Computed values

## Fe2VS4 (space group P-1, no. 2)
DFT (r2SCAN) results
plasma frequency: 1.48 eV
Fermi velocity vF (rms): 1.78 ×10⁵ m/s
product of electrical resistivity ρ and carrier mean free path λ: 41.5 ×10⁻¹⁶ Ω m²
lowest Drude plasma frequency: 1.16 eV
maximum plasma frequency: 1.83 eV
resistivity scaling figure of merit ρλ for the best axis: 28.2 ×10⁻¹⁶ Ω m²

## scheelite-type RbReO4, +2% biaxial strain in the (100) plane
PET-MAD-S 1.6 (machine-learned potential) results
E(ε) − E(0): 1.236 meV atom⁻¹
mean biaxial stress (tension positive): 0.535 GPa

## DyNi4Cd (space group F-43m)
DFT (r2SCAN) results
net non-4f magnetic moment: 0.62 μB per formula unit
magnetization excluding 4f moments: 0.086 T
Fermi-level spin polarization in percent (4f moments excluded): -27

## HfS2 on Mo0.75W0.25Se2
r2SCAN+rVV10 with HSE06 band edges results
remark: this method failed a lab check: barrier for holes
barrier height for holes going from Mo0.75W0.25Se2 to HfS2: 1.309 eV

## SrMgAsF (space group P4/nmm, no. 129), (102) surface plane, MgF-terminated, with As beneath, from the bulk band edges
hybrid DFT (HSE06) results
conduction band minimum below the vacuum level: 2.15 eV

## Li4Ca(BO3)2 (space group Pnnm, no. 58), Si_B center, in the growth that favours it most
r2SCAN with HSE06 band edges results
charge-state +1 formation energy (EF at the VB maximum): -1.23 eV
charge-state 0 formation energy (EF at the VB maximum): 2.27 eV
charge-state -1 formation energy (EF at the VB maximum): 6.57 eV

## Ta4VSi3 (space group I4/mcm)
DFT (r2SCAN) results
shear elastic modulus: 126 GPa
E-modulus: 318 GPa
lateral contraction ratio ν: 0.26
volumetric mass density: 11.8 g/cc
bulk modulus: 224 GPa
universal anisotropy factor AU: 0.18

## Sr3SnI2 (space group C2/c, no. 15)
r2SCAN+rVV10 results
net spin moment: 0.00 μB per atom

## rutile IrO2
vdW-DF2 results
cell volume per atom: 11.6 Å^3/atom
expt.: volume = 10.68 Å³/atom (diffraction)

## Ca3Bi2O (space group Cmcm), (021) surface, ending in Bi over Ca
r2SCAN+rVV10 results
γ_surf: 0.74 J m-2

## Sr2Au4Zn3Al (space group P-4m2, no. 115)
DFT (r2SCAN) results
electronic DOS at the Fermi energy: 0.40 per eV per atom

## YMg2Ni9 (space group R-3m, no. 166)
DFT (r2SCAN) results
plasma frequency: 3.49 eV
Fermi velocity vF (rms): 3.02 ×10⁵ m/s
product of electrical resistivity ρ and carrier mean free path λ: 13.9 ×10⁻¹⁶ Ω m²
lowest Drude plasma frequency: 3.14 eV
maximum plasma frequency: 3.65 eV
resistivity scaling figure of merit ρλ for the best axis: 13.0 ×10⁻¹⁶ Ω m²

## CsSrAcBr6 (space group P-31c, no. 163)
r2SCAN+rVV10 results
cesium 5p occupation number per atom: 6.0
cesium 5p band centre (filled states only, valence band top at zero): -6.04 eV
actinium 6d occupation number per atom: 1.6
actinium 5f occupation number per atom: 0.4
actinium 5f band centre (filled states only, valence band top at zero): -0.48 eV
bromine 4p occupation number per atom: 5.6

## BaHfN2 (space group P4/nmm, no. 129)
PET-OMAD-S (machine-learned potential) results
E_f: -1.47 eV per atom

## Mg2Ag5Sn (space group I4/mmm, no. 139)
DFT (r2SCAN) results
Im ε_inter at ħω = 0.5 eV: 114
Im ε_inter at ħω = 0.75 eV: 75
Im ε_inter at ħω = 1 eV: 52
Im ε_inter at ħω = 1.25 eV: 26
Im ε_inter at ħω = 1.5 eV: 19
Im ε_inter at ħω = 2 eV: 11

## Ta2CrB2 (space group P4/mbm)
PBEsol+SOC results
ρ(300 K): 29.0 micro-ohm cm

## Hg4Te3Se (space group Pmn21, no. 31), positive charge carriers (holes)
HSE06+SOC results
Seebeck coefficient S at T = 600 K and doping concentration 1e+18 cm⁻³: -66 μV/K
Seebeck coefficient S at T = 600 K and doping concentration 1e+19 cm⁻³: 44 μV/K
Seebeck coefficient S at T = 600 K and doping concentration 1e+20 cm⁻³: 149 μV/K
Seebeck coefficient S at T = 600 K and doping concentration 1e+21 cm⁻³: 45 μV/K

## Al2S3 (space group I41/amd)
DFT (r2SCAN) results
lattice contribution to the thermal conductivity at room temperature, maximized over direction (Boltzmann equation, r2SCAN functional): 6.15 W m-1 K-1

## amorphous zirconium silicon yttrium oxide (Si/(Zr+Si+Y) = 0.29, Y/(Zr+Si+Y) = 0.28)
r2SCAN+rVV10 results
remark: a learned potential made the glass
specific mass: 4.53 g/cc

## MgSb2Se2S2 (space group P63mc)
r2SCAN+rVV10 results
remark: without LO-TO splitting
highest Γ-point phonon frequency: 324 cm⁻¹

## Ti2VRh5 (space group Pbam, no. 55)
DFT (r2SCAN) results
cell volume per atom: 14.1 Å^3/atom

## Hf0.024Ge0.976O2 (space group P42/mnm, no. 136), random solid solution
hybrid DFT (HSE06) results
calculated Eg (with SOC): 3.74 eV
calculated bandgap bowing coefficient b: 2.00 eV

## Rb2Na2Li2SbP (space group Pm, no. 6)
B1WC results
calculated band gap: 1.34 eV

## BaCu3Al2 (space group Cmcm, no. 63)
DFT (r2SCAN) results
compression modulus: 69 GPa